Computed values

Within r2SCAN, SrMgSe2 in R3m is found to have a formation energy of -1.79 eV atom⁻¹. Ca3MgCu3 in Cmcm was studied in r2SCAN, where its mean atoms-in-molecules (AIM) basin volume for Ca equals 16.1 Å^3, its mean atoms-in-molecules (AIM) basin volume for Mg equals 15.0 Å^3 and its mean atoms-in-molecules (AIM) basin volume for Cu equals 32.9 Å^3. Within r²SCAN+rVV10, Sr2YUS6 in P2_1/c is found to have a distance to the convex hull of 0.0 meV per atom, an E_coh of 5.45 eV atom⁻¹, a density of 4.51 g cm⁻³ and a formation energy E_f calculated with spin–orbit coupling (SOC) of -2.188 eV atom⁻¹. MgAu2In2 in Pmmn was studied in r2SCAN, where its Au 5d partial density of states at the Fermi level per eV per Au atom equals 0.057, its In 5s partial density of states at the Fermi level per eV per In atom equals 0.082 and its In 5p partial density of states at the Fermi level per eV per In atom equals 0.37. HfCuSi2 in P4/nmm was studied in r2SCAN, where its ε′(633 nm) equals 0.99 and its imaginary part of the dielectric constant at a wavelength of 633 nm equals 23. Mo2RuRh3Si2 in I4mm was studied in HSE06, where its electronic DOS in a window of about ±0.2 eV centered on the Fermi energy equals 0.313 states/eV per atom. Within r2SCAN, LaNi3P2 in C2/m is found to have an electronic DOS at the Fermi energy of 0.75 per eV per atom. Within r2SCAN, the (11-21) surface of YMgAg in P-62m (ending in half a plane of MgAg over Y and, on the other side, ending in half a plane of MgAg over 2 Ag) is found to have an averaged surface energy E_surf of 1.09 J/m2 and a mean tensile surface stress τ (in-plane average) of 0.3 N/m. Within r2SCAN, Sr2IrPtIn4 in Amm2 (remark: without LO-TO splitting) is found to have a top zone-centre optical mode of 156 cm-1. Within LDA, a Pd atom occupying a Ca lattice site (Pd_Ca) in cubic calcium metasilicate perovskite in Pm-3m (25% Pd doping) is found to have a net μ_spin per cell of 2 μB and a highest spin magnetic moment among all atomic sites of 1.197 μB. In the lab, Fe3Sn2 (R-3m) shows a net moment of 1.26 μB/atom (roughly, at 5 K, by magnetometry, on a single crystal). kagome Fe3Sn2 in R-3m was studied in r2SCAN, where its magnetic moment per atom equals 1.46 μB per atom. Ru2Ni in P-62m was studied in HISS, where its electronic DOS in a window of about ±0.2 eV centered on the Fermi energy equals 0.819 states/eV per atom. Within HSE06, PbCdUO6 in Pmma is found to have a calculated band gap of 1.20 eV. Within r2SCAN, Y7Ir3 in P6_3mc is found to have a CIELAB lightness L* of 74, a redness (a*) of 6, a color parameter b* of -2 and a C* value in CIELAB color space of 6. Within r²SCAN with HSE06 band edges, a N atom occupying an O lattice site (N_O) in Ti3W(PO4)6 in R3 (9b (0.18 0.72 0.83), allowed μ_i giving the lowest defect E_form) is found to have a defect formation enthalpy with the Fermi energy at midgap of 3.92 eV. When K2SrTa2O7 (I4/mmm) is measured, the optical gap is 3.8 eV (roughly, at an unstated temperature, by diffuse reflectance, on a powder). Within HSE06, layered perovskite K2SrTa2O7 (P = 3 GPa) is found to have a calculated band gap of 3.55 eV.